Calculated properties

Ca2NPdRu in P4/mmm by r2SCAN -> ΔE_hull 105 meV per atom, E_coh per atom 4.46 eV per atom, density of states at the Fermi level 0.41 per eV per atom, Sommerfeld parameter γ from the bare DOS at EF 4.80 mJ/(mol K²), ρ 5.51 g cm⁻³
AlCCo2Fe in P4/mmm by PBEsol+DMFT -> γel 20.870 mJ/(mol K²)
CuGa4Ti5 in P4/mmm by r2SCAN -> ΔE_hull 31 meV per atom, E_coh per atom 4.31 eV per atom, density of states at the Fermi level 0.49 per eV per atom, Sommerfeld parameter γ from the bare DOS at EF 11.7 mJ/(mol K²), ρ 6.35 g cm⁻³
FeSnY3 in Pm-3m by PBEsol+DMFT -> γel 9.450 mJ/(mol K²)
Tm5Ir3 in P4/ncc by r2SCAN (remark: 4f levels left out) -> ΔE_hull 0.0 meV per atom, density of states at the Fermi level 0.56 per eV per atom, Sommerfeld parameter γ from the bare DOS at EF 10.56 mJ/(mol K²), ρ 13.28 g cm⁻³, formation energy per atom including spin-orbit coupling -0.989 eV per atom
PdSnF6 in R-3 by r2SCAN -> isochoric heat capacity CV at T = 50 K 39.2 J/(mol K), isochoric heat capacity CV at T = 100 K 88.8 J/(mol K), isochoric heat capacity CV at T = 200 K 143.2 J/(mol K), isochoric heat capacity CV at T = 298 K 168.0 J/(mol K), isochoric heat capacity CV at T = 600 K 190.4 J/(mol K), isochoric heat capacity CV at T = 1000 K 196.0 J/(mol K)
amorphous Si10B42C48 (at.%, 2.847 g/cc) by r²SCAN+rVV10 (remark: a learned potential made the glass; the glass is under strong stress) -> vibrational entropy at 300 K 0.817 k_B per atom, E_ZPE 134 meV per atom
K2PaF7 (potassium heptafluoroprotactinate(V)) in C2/c by r2SCAN -> isochoric heat capacity CV at T = 50 K 58 J/(mol K), isochoric heat capacity CV at T = 100 K 126 J/(mol K), isochoric heat capacity CV at T = 200 K 195 J/(mol K), isochoric heat capacity CV at T = 298 K 221 J/(mol K), isochoric heat capacity CV at T = 600 K 242 J/(mol K), isochoric heat capacity CV at T = 1000 K 247 J/(mol K)
GaIr2Zn in P4/mmm by r2SCAN -> ΔE_hull 11 meV per atom, E_coh per atom 5.03 eV per atom, density of states at the Fermi level 0.21 per eV per atom, Sommerfeld parameter γ from the bare DOS at EF 2.04 mJ/(mol K²), ρ 15.83 g cm⁻³, formation energy per atom including spin-orbit coupling -0.366 eV per atom
Sc3Mg2In3 in Immm by r2SCAN -> ΔE_hull 84 meV per atom, E_coh per atom 3.18 eV per atom, density of states at the Fermi level 0.55 per eV per atom, Sommerfeld parameter γ from the bare DOS at EF 10.40 mJ/(mol K²), ρ 4.88 g cm⁻³
MoNb2TaW12 in Fmmm by PBEsol+DMFT (remark: doubtful: the k-mesh, or the interpolation on it, may be too coarse) -> γel 15.02 mJ/(mol K²)
AgBa2Pt3Sn4 in P-4m2 by r2SCAN -> ΔE_hull 15 meV per atom, E_coh per atom 4.46 eV per atom, density of states at the Fermi level 0.47 per eV per atom, Sommerfeld parameter γ from the bare DOS at EF 11.1 mJ/(mol K²), ρ 9.69 g cm⁻³, formation energy per atom including spin-orbit coupling -0.735 eV per atom
KF (potassium fluoride) in Fm-3m by r2SCAN -> isochoric heat capacity CV at T = 50 K 13.0 J/(mol K), isochoric heat capacity CV at T = 100 K 31.6 J/(mol K), isochoric heat capacity CV at T = 200 K 44.0 J/(mol K), isochoric heat capacity CV at T = 298 K 47.0 J/(mol K), isochoric heat capacity CV at T = 600 K 49.2 J/(mol K), isochoric heat capacity CV at T = 1000 K 49.6 J/(mol K); vs experimental value: heat capacity 49 J/(mol K) (300 K)
BaZn3Al3 in P21/m by r2SCAN -> ΔE_hull 89 meV per atom, E_coh per atom 2.62 eV per atom, density of states at the Fermi level 0.32 per eV per atom, Sommerfeld parameter γ from the bare DOS at EF 5.25 mJ/(mol K²), ρ 4.73 g cm⁻³
AgGe3Ni4Y2 in P-4m2 by r2SCAN -> ΔE_hull 70 meV per atom, E_coh per atom 4.69 eV per atom, density of states at the Fermi level 0.63 per eV per atom, Sommerfeld parameter γ from the bare DOS at EF 14.9 mJ/(mol K²), ρ 7.57 g cm⁻³
Sr(AsF6)2 (strontium hexafluoroarsenate) in I-42d by r2SCAN -> phonon contribution to the entropy (T = 50 K) 87 J/(mol K), phonon contribution to the entropy (T = 100 K) 165 J/(mol K), phonon contribution to the entropy (T = 200 K) 296 J/(mol K), phonon contribution to the entropy (T = 298 K) 400 J/(mol K), phonon contribution to the entropy (T = 600 K) 627 J/(mol K), phonon contribution to the entropy (T = 1000 K) 810 J/(mol K)